DFT results

HSE06 hybrid DFT gives the ZrCuSiAs-type AsLaOZn (101) surface (space group P4/nmm, no. 129) (As termination above ZnO, from the bulk band edges) a surface ionization potential (IP) of 4.81 eV.
HSE06 hybrid DFT gives the Sb₂Se₃ (0001) surface (space group R-3c, no. 167) (Sb termination above 3 Se, from the bulk band edges) a surface ionization potential (IP) of 4.68 eV. In experiments on Sb2Se3 (orthorhombic, Pbnm setting, Pnma), the surface ionisation energy is 5.13 eV ((100) face, XPS valence band edge and secondary electron cut-off).
r2SCAN meta-GGA gives the H₂O₄PTl (10-2) surface (space group P2₁/c, no. 14) (a half layer of Tl₂H termination above O, from the bulk band edges) a surface ionization potential (IP) of 6.17 eV.
HSE06 hybrid DFT gives the B₃₆CSi₉Y₂ (20-1) surface (space group Cm, no. 8) (a half layer of Y termination above Si₃B₃C, from the bulk band edges) a surface ionization potential (IP) of 5.27 eV.
r2SCAN meta-GGA predicts that the Ge₂Li₄N₆Sr₃ (112) surface (space group C2/m, no. 12) has a surface ionization potential (IP) of 3.04 eV.
vdW-DF3-opt2 predicts that the (100) surface of Ge2Si (space group P2/m) (10.3 Å film, hydrogen-capped) has a surface ionization potential (IP) of 4.79 eV.
r2SCAN+rVV10 gives the (110) surface of Pb3P2S8 (space group P213) (ending in S over half a plane of Pb2S4, S, P, S, Pb, Pb and S, from the bulk band edges) a surface ionization potential (IP) of 6.05 eV.
r2SCAN meta-GGA gives the (001) surface of Nd3TaO7 (space group C2221) (ending in Nd2O3 over O, from the bulk band edges) (remark: 4f levels left out) a surface ionization potential (IP) of 4.43 eV.
DFT-LDA predicts that the CdO₃Sn (010) surface (space group P2₁/m, no. 11) (t_film = 11.4 Å) has a surface ionization potential (IP) of 6.12 eV.
r2SCAN+rVV10 gives the (110) surface of Ga2GeO5 (space group P21/c) a surface ionization potential (IP) of 7.93 eV.
r2SCAN meta-GGA gives the BaO₃Zr (010) surface (space group Imma, no. 74) (BaO termination above ZrO₂, from the bulk band edges) a surface ionization potential (IP) of 4.01 eV.
HSE06 hybrid DFT predicts that the Ba₄OP₂ (110) surface (space group Cmce, no. 64) (a half layer of O termination above P, from the bulk band edges) has a surface ionization potential (IP) of 3.20 eV.
r2SCAN meta-GGA predicts that the (011) surface of Ag2ZnAlF7 (space group Imma) (ending in F over F and 2 F, from the bulk band edges) has a surface ionization potential (IP) of 7.82 eV.
r2SCAN+D3(BJ)-ATM predicts that the Se₄Sn₃ (110) surface (space group C2/m, no. 12) (t_film = 11.5 Å) has a surface ionization potential (IP) of 4.91 eV.
r2SCAN meta-GGA predicts that the As₂O₈SiSr (112) surface (space group C2/m, no. 12) (O termination above O and As, from the bulk band edges) has a surface ionization potential (IP) of 8.58 eV.
r2SCAN meta-GGA predicts that a (10-10) film of KCoCl3 (about 12 Å thick (on the ordered crystal's own axes)) has an ionization potential (IP) of 5.37 eV.
HSE06 hybrid DFT predicts that the Ho₂S₄Zn (100) surface (space group Pnma, no. 62) (Ho termination above 2 S, from the bulk band edges) (remark: 4f levels left out) has a surface ionization potential (IP) of 7.13 eV.
PBEsol+D3(BJ) predicts that the AsBeHSr (11-20) surface (space group P3m1, no. 156) (t_film = 4.0 Å) has a surface ionization potential (IP) of 4.20 eV.
HSE06 hybrid DFT predicts that the (101) surface of Nb2Ir2InSb (space group I-42d) (ending in half a plane of Ir over NbSb, from the bulk band edges) has a surface ionization potential (IP) of 4.51 eV.
HSE06 hybrid DFT predicts that the Hg₂Se₃Zn (11-20) surface (space group P3m1, no. 156) (t_film = 10.5 Å) has a surface ionization potential (IP) of 5.92 eV.
r2SCAN+rVV10 predicts that the rock salt SeSn (100) surface has a surface ionization potential (IP) of 4.02 eV. Experimentally, SeSn (orthorhombic (GeS-type, Pnma)) has a surface ionisation energy of 4.92 eV ((100) face, XPS secondary cut-off).
r2SCAN+rVV10 predicts that the Br₁₂CSc₇ (4-3-11) surface (space group R3, no. 146) (Br (out of ScBr) termination above Br, ScBr (out of Sc₂Br), Br, Sc (out of ScBr), Sc (out of Sc₂Br), Br, Br, ScBr, C, Br, Sc (out of ScBr) and Br, from the bulk band edges) has a surface ionization potential (IP) of 3.75 eV.
MS-PBEl gives the (100) surface of KP (space group P212121) (15.0 Å film) a surface ionization potential (IP) of 2.29 eV.
HSE06 hybrid DFT gives the half-Heusler PdSbY (111) surface (space group F-43m, no. 216) (a half layer of Y termination above Sb, from the bulk band edges) a surface ionization potential (IP) of 2.06 eV.